DFT results

When AgScTe2 [P3m1] is calculated with HSE06+D3, the total magnetic moment per atom is 0.00 μB per atom.

When SnGeSi$_4$ [I$\bar{4}$m2, no. 119] (+3% biaxial strain in the (001) plane) is calculated with DFT-PBEsol, the elastic strain energy is 16.05 meV/atom and the mean in-plane stress σ$_∥$ (positive = tensile) is 3.669 GPa.

We ran DFT-PBEsol on SnSi$_4$C$_5$ [P3m1, no. 156] (+3% uniaxial strain along [1-100]) and found that its orientationally averaged effective hole mass (harmonic average) is 0.590 mₑ, its elastic strain energy is 11.77 meV/atom and its σ$_{uniaxial}$ (tensile > 0) is 11.11 GPa.

When RbAsH2 [Pc] is calculated with DFT-HSE06, the calculated minimum direct band gap is 2.87 eV.

We ran r2SCAN+rVV10 on Lu2Te4O11 [C2/c] and found that its calculated VBM–CBM gap is 3.71 eV.

We ran r2SCAN+rVV10 on Ni$_4$Ac$_3$Si$_4$ [I4/mmm, no. 139] and found that its formation enthalpy is -0.65 eV per atom.

We ran DFT-PBEsol on HfZrC$_2$ [P$\bar{6}$m2, no. 187] and found that its electronic density of states near the Fermi level (within about 0.2 eV) is 0.140 states/eV per atom, its polycrystalline shear modulus in the Voigt-Reuss-Hill approximation is 150.6 GPa, its modulus of elasticity (Hill average) is 374.6 GPa, its elastic stiffness constant C$_{11}$ is 433.7 GPa, its elastic stiffness constant C$_{12}$ is 130.0 GPa and its elastic stiffness constant C$_{13}$ is 178.1 GPa.

We ran DFT-r2SCAN on CuThSi [P6$_3$/mmc, no. 194] and found that its total magnetic moment per atom is 0.16 μB per atom.

When HfBa$_2$Se$_4$ [I4/mmm, no. 139] is calculated with perturbation theory for the dielectric response (r2SCAN), the electronic dielectric constant used for the polaron calculation is 7.17.

In the lab, MgAl2S4 (Pnma) shows a volume of 19.10 Å³/atom (diffraction). We ran DFT-r2SCAN on MgAl2S4 [I-4] and found that its cell volume per atom is 22.1 Å3/atom.

When full-Heusler GaNbNi$_2$ is calculated with DFT-r2SCAN, the total magnetic moment per atom is 0.00 μB per atom.

We ran DFT-HSE06 on Cs2GeF6 [Fm-3m] and found that its total magnetic moment per atom is 0.00 μB per atom.

We ran DFT-PBEsol on CdAg$_2$Zr [Fm$\bar{3}$m, no. 225] and found that its electronic density of states near the Fermi level (within about 0.2 eV) is 0.377 states/eV per atom, its Fermi velocity averaged over the Fermi surface is 5.533 10⁵ m/s, its polycrystalline shear modulus in the Voigt-Reuss-Hill approximation is 36.79 GPa, its modulus of elasticity (Hill average) is 100.1 GPa, its elastic stiffness constant C$_{11}$ is 135.2 GPa and its elastic stiffness constant C$_{12}$ is 111.5 GPa.

When TaIrCo2 [P4/mmm] is calculated with DFT-PBEsol, the cell volume per atom is 12.7 Å3/atom.

We ran DFT-PBEsol on delafossite copper indium oxide [R$\bar{3}$m, no. 166] and found that its lowest Γ-point phonon frequency excluding acoustic modes (imaginary reported as negative) is 123.5 cm⁻¹, its directionally averaged lattice thermal conductivity κ$_L$ at room temperature is 26.51 W/mK, its κ$_{ph}$(300 K) perpendicular to the c axis is 23.58 W/mK, its κ$_{ph}$ ∥ c at room temperature is 32.36 W/mK and its average lattice thermal conductivity of the isotopically pure crystal at room temperature is 27.03 W/mK.

We ran r2SCAN+rVV10 on AgLuTe$_2$ [P3m1, no. 156] and found that its calculated minimum direct band gap is 2.12 eV.

We ran r2SCAN+D3(BJ) on HgCdMgS$_3$ [P3m1, no. 156] (remark: doubtful: it includes the strain energy of another functional's geometry) and found that its formation enthalpy is -0.94 eV per atom.

When Be$_5$Fe [P$\bar{3}$m1, no. 164] is calculated with DFT-r2SCAN, the highest magnetic moment on any atom is 2.37 μ_B, the μ$_{0M}$ is 0.50 T, the absolute spin polarisation at the Fermi level is 14 % and the energy change from FM to the most stable non-FM ordering is 24 meV per magnetic atom.

When rhodium vanadate [I4$_1$md, no. 109] is calculated with r2SCAN+rVV10, the crystal density is 6.00 g/cc and the cohesive energy E$_c$ is 5.58 eV per atom.

When KO3Br [R3m] is calculated with SCAN, the orientationally averaged effective hole mass (harmonic average) is 1.608 mₑ.

We ran DFT-r2SCAN on BeOs$_3$ [P6$_3$/mmc, no. 194] and found that its formation enthalpy is 0.26 eV per atom.

As measured, MnO2 (pyrolusite, P42/mnm) has a bulk modulus of 260 GPa (isothermal). When spinel manganese dioxide is calculated with r2SCAN+U, the incompressibility is 112 GPa.

In the lab, Ti (P63/mmc) at ambient pressure shows a plasma energy of 2.52 eV (Drude fit by eye to infrared optical constants). We ran DFT-PBEsol on alpha-titanium [P6$_3$/mmc, no. 194] (at 12 GPa) and found that its electronic density of states near the Fermi level (within about 0.2 eV) is 0.984 states/eV per atom, its isotropically averaged Drude plasma energy is 4.233 eV, its unscreened plasma energy in the basal plane is 4.165 eV, its c-axis Drude plasma frequency is 4.367 eV, its mean ρ$_0$ × λ over crystal directions is 10.62 10⁻¹⁶ Ω m² and its basal-plane ρλ is 11.84 10⁻¹⁶ Ω m².

We ran DFT-r2SCAN on OsTiLaO$_6$ [P4$_2$/m, no. 84] and found that its formation energy with respect to competing phases is 50 meV/atom.